DFT (r2SCAN) run on AlGaS3 [Cc, #9] (remark: signs depend on the cell's orientation) finished: piezoelectric strain coefficient (d31) = 0.9 pC/N, piezoelectric strain coefficient (d32) = 3.1 pC/N, piezoelectric strain coefficient (d33) = -0.1 pC/N, piezoelectric strain coefficient (d35) = 4.2 pC/N
r2SCAN+U and HSE06 run on SnFeZnF6 [C2, #5] (remark: signs depend on the cell's orientation) finished: piezoelectric strain coefficient (d34) = 31.2 pC/N, piezoelectric strain coefficient (d36) = -16.6 pC/N
PBEsol+U run on SrV3B4O12 [P1, #1] (remark: signs depend on the cell's orientation) finished: piezoelectric strain coefficient (d21) = -0.2 pC/N, piezoelectric strain coefficient (d22) = 1.7 pC/N, piezoelectric strain coefficient (d23) = -1.4 pC/N, piezoelectric strain coefficient (d24) = -4.1 pC/N, piezoelectric strain coefficient (d25) = 3.9 pC/N, piezoelectric strain coefficient (d26) = 2.9 pC/N
r2SCAN+U and HSE06 run on MnZnSrF6 [P312, #149] (remark: signs depend on the cell's orientation) finished: piezoelectric strain coefficient (d14) = 0.4 pC/N, piezoelectric strain coefficient (d22) = -1.6 pC/N
DFT (r2SCAN) run on Na3POS3 [Cmc21, #36] (remark: signs depend on the cell's orientation) finished: piezoelectric strain coefficient (d15) = 7.8 pC/N, piezoelectric strain coefficient (d24) = 10.5 pC/N, piezoelectric strain coefficient (d31) = 5.2 pC/N, piezoelectric strain coefficient (d32) = 4.0 pC/N, piezoelectric strain coefficient (d33) = -9.1 pC/N
DFT (r2SCAN) run on TiAg3F7 [R3m, #160] (remark: signs depend on the cell's orientation) finished: piezoelectric strain coefficient (d15) = -2.4 pC/N, piezoelectric strain coefficient (d22) = -7.0 pC/N, piezoelectric strain coefficient (d31) = -0.9 pC/N, piezoelectric strain coefficient (d33) = 2.5 pC/N
DFT (r2SCAN) run on Cu2BaF8 [C2, #5] (remark: signs depend on the cell's orientation) finished: piezoelectric strain coefficient (d14) = -1.0 pC/N, piezoelectric strain coefficient (d16) = -0.8 pC/N, piezoelectric strain coefficient (d21) = 3.9 pC/N, piezoelectric strain coefficient (d22) = 12.6 pC/N, piezoelectric strain coefficient (d23) = -7.6 pC/N, piezoelectric strain coefficient (d25) = -2.1 pC/N
r2SCAN+U and HSE06 run on IrNi2ZnO6 [R3, #146] (remark: signs depend on the cell's orientation) finished: piezoelectric strain coefficient (d11) = -5.1 pC/N, piezoelectric strain coefficient (d14) = -2.7 pC/N, piezoelectric strain coefficient (d15) = -25.3 pC/N, piezoelectric strain coefficient (d22) = -10.6 pC/N, piezoelectric strain coefficient (d31) = -2.0 pC/N, piezoelectric strain coefficient (d33) = 0.8 pC/N
r2SCAN and HSE06 run on SnGeMoO6 [P42nm, #102] (remark: signs depend on the cell's orientation) finished: piezoelectric strain coefficient (d15) = -1.0 pC/N, piezoelectric strain coefficient (d31) = -0.1 pC/N, piezoelectric strain coefficient (d33) = 0.3 pC/N
DFT (r2SCAN) run on SrCaB5O9Cl·H2O [P1] (remark: signs depend on the cell's orientation) finished: piezoelectric strain coefficient (d11) = -1.3 pC/N, piezoelectric strain coefficient (d12) = 0.5 pC/N, piezoelectric strain coefficient (d13) = -1.6 pC/N, piezoelectric strain coefficient (d14) = -5.6 pC/N, piezoelectric strain coefficient (d15) = -1.0 pC/N, piezoelectric strain coefficient (d16) = 1.8 pC/N
DFT (r2SCAN) run on Al6Cd4O12S [I-43m, #217] (remark: signs depend on the cell's orientation) finished: piezoelectric strain coefficient (d14) = 4.5 pC/N
DFT (r2SCAN) run on Sr3CaHf4O12 [Pm] (remark: signs depend on the cell's orientation) finished: piezoelectric strain coefficient (d11) = -1.5 pC/N, piezoelectric strain coefficient (d12) = 1.1 pC/N, piezoelectric strain coefficient (d13) = 0.4 pC/N, piezoelectric strain coefficient (d15) = 1.1 pC/N, piezoelectric strain coefficient (d24) = 1.4 pC/N, piezoelectric strain coefficient (d26) = -0.9 pC/N
r2SCAN+rVV10 and r2SCAN run on wurtzite CdS [P63mc, #186] (remark: signs depend on the cell's orientation) finished: piezoelectric strain coefficient (d15) = -15.8 pC/N, piezoelectric strain coefficient (d31) = -5.8 pC/N, piezoelectric strain coefficient (d33) = 11.3 pC/N; vs experiment: piezoelectric coefficient d15 = -14 pC/N (hexagonal 6mm, single crystal), piezoelectric coefficient d31 = -5.18 pC/N (hexagonal 6mm, single crystal, 298 K), piezoelectric coefficient d33 = 10.32 pC/N (on a bulk sample)
r2SCAN+U and HSE06 run on CoNa2GeO4 [Pc, #7] (remark: signs depend on the cell's orientation) finished: piezoelectric strain coefficient (d31) = -1.2 pC/N, piezoelectric strain coefficient (d32) = 1.1 pC/N, piezoelectric strain coefficient (d33) = 0.1 pC/N, piezoelectric strain coefficient (d35) = -6.9 pC/N
DFT (r2SCAN) run on AlYSr2S5 [Cmc21, #36] (remark: signs depend on the cell's orientation) finished: piezoelectric strain coefficient (d15) = 2.9 pC/N, piezoelectric strain coefficient (d24) = 2.3 pC/N, piezoelectric strain coefficient (d31) = -0.5 pC/N, piezoelectric strain coefficient (d32) = 5.2 pC/N, piezoelectric strain coefficient (d33) = -2.7 pC/N
r2SCAN+rVV10 and r2SCAN run on In5AgS8 [P-42m, #111] (remark: signs depend on the cell's orientation) finished: piezoelectric strain coefficient (d14) = -16.8 pC/N, piezoelectric strain coefficient (d36) = -10.4 pC/N